compound, space group, system, theory, result, experiment
Sc3CuAl2, P4/mmm, -, PET-OMat-S (machine-learned potential), C44 75.49 GPa; Hill-averaged Poisson ratio 0.263; longitudinal sound speed in the polycrystalline material 6.099 km s⁻¹; S-wave velocity of the polycrystalline material 3.459 km s⁻¹; Debye temperature from elastic constants 431.3 K, -
L12 GaFe3, -, +1% biaxial strain in the (001) plane, r2SCAN meta-GGA, atomic volume 12.1 Å3/atom, unstrained GaFe3 (Pm-3m): volume = 12.67 Å³/atom (diffraction)
SrZnIn, C2/m, -, HSE06 hybrid DFT, atomic volume 27.2 Å3/atom, -
InBiTe, "Pnma, No. 62", -, HSE06 hybrid DFT, computed direct band gap 0.96 eV, -
La2Mg16Pd, R3m, -, r2SCAN meta-GGA, Vzz at the Pd nucleus 1.84 ×10²¹ V/m²; asymmetry parameter of the electric field gradient at Pd 0.00; size of the Pd NMR quadrupolar coupling CQ 29.4 MHz; highest Pd NQR frequency 8.82 MHz, -
V2AsSe, "P-6m2, No. 187", -, r²SCAN+rVV10, ρ_calc 6.13 g/cc; decomposition energy ΔEd (compound minus competing phases) 65 meV per atom; cohesive energy of the solid 4.71 eV per atom, -
Ag2Ta5W, "P-4m2, No. 115", -, DFT (PBEsol), incompressibility 210 GPa, -
M-type gadolinium tantalate, -, "Se atom occupying a Ta lattice site, 1 in 4", HSE06 hybrid DFT, computed max. energy gap near EF 2.501 eV; computed E_LUMO − E_HOMO 1.925 eV; M_tot per cell 29 μ_B; largest atomic spin magnetic moment 6.944 μ_B, -
BiInIrO6, P-31c, at 600 K, r2SCAN meta-GGA, 100 × F_cubic/F_harmonic at classical thermal displacements 23; percentage share of four-phonon interactions in the scattering of heat-conducting phonons 22; percent of lattice heat conduction due to interband phonon tunneling 46, -
CsBa2Fe2F11, I4/mmm, -, r²SCAN+U, NN Fe–F separation 1.93 Å; NN Ba–F separation 2.78 Å; NN Cs–F separation 3.12 Å, -
ZnScY, "Pnma, No. 62", -, r2SCAN meta-GGA, atomic volume 23.1 Å3/atom, -
BiPd6Mg, "P4/mmm, No. 123", -, r2SCAN meta-GGA, TCR at 300 K 0.35 % per K; electrical resistivity at 77 K 3.8 μΩ·cm; electrical resistivity ρ at 300 K of a 8 nm wire oriented along the most favourable of the three axes 36 μΩ·cm; current-weighted average electron MFP ⟨ℓ⟩ at 300 K 12 nm; Drude momentum relaxation time at 300 K 16 fs; electronic thermal conductivity LσT at 300 K (Wiedemann–Franz) 39 W/m-K, -
Ga2BiSe4, "P4/nnc, No. 126", at 600 K, r²SCAN+rVV10, cutoff frequency for 50% of the phonon heat transport 27 cm-1; cutoff frequency for 90% of the phonon heat transport 114 cm-1, -
Ga7Pd3, "Im-3m, No. 229", "Ga–Pd antisite pair, charge: 0", r2SCAN meta-GGA, antisite pair formation energy (nearby sites) 1.37 eV, -
OsCoRbP2, "I-4m2, No. 119", -, r2SCAN meta-GGA, Vzz at the Rb nucleus -4.50 ×10²¹ V/m²; asymmetry parameter of the electric field gradient at Rb 0.00; size of the Rb NMR quadrupolar coupling CQ 14.5 MHz; highest Rb NQR frequency 7.26 MHz; asymmetry parameter of the electric field gradient at Co 0.00, -
Ga4Ru2NiY, "R-3m, No. 166", -, r2SCAN meta-GGA, second-order elastic constant C11 250 GPa; second-order elastic constant C12 114 GPa; second-order elastic constant C13 81.5 GPa; second-order elastic constant C33 158 GPa; second-order elastic constant C44 60.6 GPa; second-order elastic constant C14 -32.3 GPa, -